Within r²SCAN, tetragonal BaAg4 in I4/mmm, tetragonal is found to have an average volume per atom of 24.9 Å^3/atom. tetragonal Na2SrLa2ZrTi2O11 in P4bm, tetragonal was studied in r²SCAN, where its average volume per atom equals 13.4 Å^3/atom. Experimentally, Pb2Cu(OH)2Br3 (I41/acd) has a volume of 19.89 Å³/atom (298 K, diffraction). Within r2SCAN+rVV10, tetragonal Pb2Cu(OH)2Br3 in I4_1/acd, tetragonal is found to have an average volume per atom of 19.7 Å^3/atom. rhombohedral K4Tm3ScSe8 in R-3m, rhombohedral was studied in r2SCAN+rVV10, where its average volume per atom equals 27.1 Å^3/atom. As measured, Sr2YCu2CoO7 (Ima2) has a volume of 12.93 Å³/atom (diffraction). Co-1212 (Sr2YCu2CoO7) was studied in r2SCAN+U, where its average volume per atom equals 12.9 Å^3/atom. CsRb2CoO4 in I-4m2 was studied in vdW-DF2, where its average volume per atom equals 21.9 Å^3/atom. Within r2SCAN+rVV10, rhombohedral Y8SnBi3Te4 in R-3m, rhombohedral is found to have an average volume per atom of 30.0 Å^3/atom. When USb2 (P4/nmm) is measured, the volume is 26.59 Å³/atom (diffraction). Within r2SCAN+rVV10, tetragonal uranium diantimonide (USb2) in P4/nmm, tetragonal is found to have an average volume per atom of 27.4 Å^3/atom. tetragonal Zr2IrCo3Si4 in P-4m2, tetragonal was studied in r²SCAN, where its average volume per atom equals 13.9 Å^3/atom. tetragonal CrPt6Au in P4/mmm, tetragonal (spin-restricted) was studied in PBEsol, where its average volume per atom equals 14.8 Å^3/atom. cubic barium hexafluorostannate (BaSnF6) in Fm-3m, cubic (-1.6% equibiaxial strain in (001)) was studied in PET-MAD-S 1.6 (machine-learned potential), where its average volume per atom equals 23.3 Å^3/atom. Within r2SCAN+rVV10, HgZnSnTe4 in P-421m is found to have an average volume per atom of 33.3 Å^3/atom. Within r²SCAN, LaMg2Cu2 in I4/mmm is found to have an average volume per atom of 21.1 Å^3/atom. Within r²SCAN, tetragonal Ti3Mo2 in I4/mmm, tetragonal is found to have an average volume per atom of 16.2 Å^3/atom. Within r²SCAN, orthorhombic Sc3ZrTi in Amm2, orthorhombic is found to have an average volume per atom of 22.9 Å^3/atom. Within r²SCAN, monoclinic SrLa2RhO6 in P2_1/c, monoclinic is found to have an average volume per atom of 14.5 Å^3/atom.